Calculated properties

When CuAlTe2 (space group I-42d) (temperature: 300) is calculated with r2SCAN+rVV10, the lattice thermal conductivity along the c axis at 300 K (BTE, r2SCAN) is 10.77 W/(m K). Experimentally, CuAlTe2 (I-42d) has a thermal conductivity of 5.6 W/(m K) (300 K, less the electrons' part).
We ran DFT (r2SCAN) on Cu2ZnIn2S5 (space group Cm) and found that its lattice thermal conductivity along the c axis at 300 K (BTE, r2SCAN) is 7.86 W/(m K).
When ZnBeS2 (space group I-42d) (temperature: 300) is calculated with r2SCAN+rVV10, the lattice thermal conductivity along the c axis at 300 K (BTE, r2SCAN) is 22.00 W/(m K).
When Ba6ThO8 (space group Fm-3m) (temperature: 300) is calculated with DFT (r2SCAN), the lattice thermal conductivity along the c axis at 300 K (BTE, r2SCAN) is 1.61 W/(m K).